Computed values

| Formula | Symmetry | Case | experiment | Functional | Remark | Result |
|---|---|---|---|---|---|---|
| rhombohedral Hg4SSe2Te | R3m, #160 | - | - | Stillinger-Weber (force field) | - | volume 28.6 Å³/atom |
| BaZnGa | P63/mmc | - | - | HSEsol | - | lowest optical phonon at the zone centre (negative if imaginary) 53.67 cm⁻¹ |
| MgMnIrO6 | P-31c | - | - | HSE06 hybrid DFT | - | calculated band gap 0.71 eV |
| cubic Cu3LaO4 | Pm-3n, #223 | - | - | r2SCAN meta-GGA | may be too low, without LO-TO splitting | highest phonon frequency 562 cm-1 |
| Pb7V4O8F18 | P21/c | - | - | r2SCAN meta-GGA | - | calculated band gap 2.59 eV |
| tetragonal BiNi9S8Te | P4/mmm, #123 | - | - | r2SCAN meta-GGA | - | volume 15.1 Å³/atom |
| wurtzite CdSe | P6_3mc, #186 | - | C44 13.4 GPa (hexagonal, single crystal, 298 K), Poisson's ratio 0.37, longitudinal speed of sound 3.63 km/s, transverse speed of sound 1.59 km/s, Debye temperature 181 K | r2SCAN meta-GGA | - | elastic constant C44 12.83 GPa; Poisson's ratio (Hill average) 0.370; longitudinal speed of sound in a polycrystal 3.614 km/s; transverse speed of sound in a polycrystal 1.643 km/s; elastic Debye temperature 179.6 K |
| PdAu2Zn3 | P4/mmm | - | - | r2SCAN meta-GGA | - | interband ε2 (0.5 eV) 66; interband ε2 (0.75 eV) 42; interband ε2 (1 eV) 17; interband ε2 (1.25 eV) 8.4; interband ε2 (1.5 eV) 4.7; interband ε2 (2 eV) 2.3 |
| tetragonal CoMo4Nb5 | P4/mmm, #123 | - | - | DFT (PBEsol) | - | volume 15.8 Å³/atom |
| hexagonal BaINSr | P6_3mc, #186 | - | - | TASK | - | calculated band gap 2.71 eV |
| AgAu2Te4 | I41/a | - | - | r2SCAN+rVV10 | - | nearest neighbours (Au–Te) 2.68 Å; nearest neighbours (Ag–Te) 2.84 Å |
| tetragonal CuSi11Y16 | P-4, #81 | Cu at infinite dilution | - | r2SCAN meta-GGA | - | heat of solution of the dopant 0.78 eV; heat of solution of the dopant at saturation 1.18 eV; change of volume by one atom of the dopant -1.2 Å³ |
| Au8Zn3 | C2/m | - | - | r2SCAN meta-GGA | - | colour CIELAB (L*) 89; colour CIELAB (a*) 2; colour CIELAB (b*) 16; colour CIELAB (C*) 16 |
| trigonal Al2Bi3Ga2P | P3m1, #156 | - | - | HSE06 hybrid DFT | - | calculated band gap 0.00 eV |
| amorphous (SiO2)0.734(La2O3)0.266 | - | - | - | r2SCAN+rVV10 | a learned potential made the glass | density 4.309 g/cm³; Young's modulus 72.203 GPa; mean coordination of the cations 5.390; mean bond length 2.138 Å; formation energy -3.356 eV/atom |
| orthorhombic Pd7Te4 | P2_12_12, #18 | - | - | HSE06 hybrid DFT | - | calculated band gap with spin-orbit coupling 0.00 eV |
| 4H-CSi (10-10) | - | top layer CSi, then Si2C2 | - | r2SCAN meta-GGA | - | outer atoms move out from slab middle (Si) -0.18 Å; outer atoms move out from slab middle (C) -0.13 Å |
| monoclinic AgF5Fr | C2/m, #12 | (010) plane strained biaxially by +2% | - | DFT (PBEsol) | without LO-TO splitting | top optical phonon 593 cm-1 |
| amorphous Ge12Sb11Te72Se5 (at.%) | - | - | - | r2SCAN+rVV10 | a learned potential made the glass; this method failed its lab check; its conductivities tend to be low | Allen-Feldman thermal conductivity at 300 K 0.139 W/(m K); thermal diffusivity at 300 K 0.120 mm²/s |
| rhombohedral As3GaIn4P2 | R3m, #160 | - | - | HSE06 hybrid DFT | - | calculated smallest direct gap 0.632 eV; hole mass (harmonic mean over directions) 0.112 m_e |
| Ag2BeSnS4 | I-4 | temperature: 300, grain: 20, mass of: Be, mass: 112.0 | - | Boltzmann equation in r2SCAN, with Be's mass set to 112 | - | share of the lattice thermal conductivity that is tunnelling between modes at 300 K by the Boltzmann equation in r2SCAN, with one element's mass changed 9.20 %; share of the heat-carrying phonons' scattering that is by four-phonon collisions at 300 K by the Boltzmann equation in r2SCAN, with one element's mass changed 29.2 %; free path beyond which half of the heat is carried at 300 K by the Boltzmann equation in r2SCAN, with one element's mass changed 20.2 nm; lattice thermal conductivity along a at 300 K by the Boltzmann equation in r2SCAN, with one element's mass changed 1.26 W/(m K); lattice thermal conductivity along b at 300 K by the Boltzmann equation in r2SCAN, with one element's mass changed 1.26 W/(m K); lattice thermal conductivity along c at 300 K by the Boltzmann equation in r2SCAN, with one element's mass changed 1.12 W/(m K) |
| orthorhombic PbCuCmSe3 | Cmcm, #63 | - | - | r2SCAN+rVV10 | - | mean electron mass 0.71 m_e |
| W18O49 | P2/m | - | volume 13.13 Å³/atom (diffraction) | revTPSS | - | volume 13.3 Å³/atom |
| Ba2SrMg2P4 | C2/m | - | - | r2SCAN meta-GGA | - | lowest optical phonon at the zone centre (negative if imaginary) 70.63 cm⁻¹ |
| YAlO3 | Pnma | - | - | HLE16 | - | mean electron mass 2.15 m_e |
| rhombohedral Na4Se8UY3 | R-3m, #166 | - | - | r2SCAN+rVV10 shifted to the HSE06 gap | - | refractive index at 589 nm (across c) 2.22; refractive index at 589 nm (along c) 2.28 |
| monoclinic Br6Na2Ru | P2_1/c, #14 | - | - | r2SCAN+rVV10 | - | net moment 0.00 μB/atom |
| MgZnSe2 | I-42d | Ni on Mg's site | - | r2SCAN+rVV10 with HSE06 band edges | - | emission width at 300 K (hole capture at charge -1) 0.27 eV |
| SrCaZn10 | Pmmm | - | - | r2SCAN meta-GGA | - | energy of formation -0.25 eV/atom |
| hexagonal AlAsCaO | P6_3mc, #186 | - | - | SevenNet-0 (machine-learned potential) | - | lowest optical phonon at the zone centre (negative if imaginary) 61.63 cm⁻¹ |
| Ti2FePtSb2 | I-42d | (110) surface, 6.4 Å film | - | vdW-DF3-opt2 | doubtful: it includes the strain energy of another functional's geometry | surface energy 1.78 J/m2 |
| Rb3Tl3CoF8 | R-3m | - | - | HSE06 hybrid DFT | - | calculated least direct gap 3.75 eV; calculated band gap with spin-orbit coupling 3.54 eV |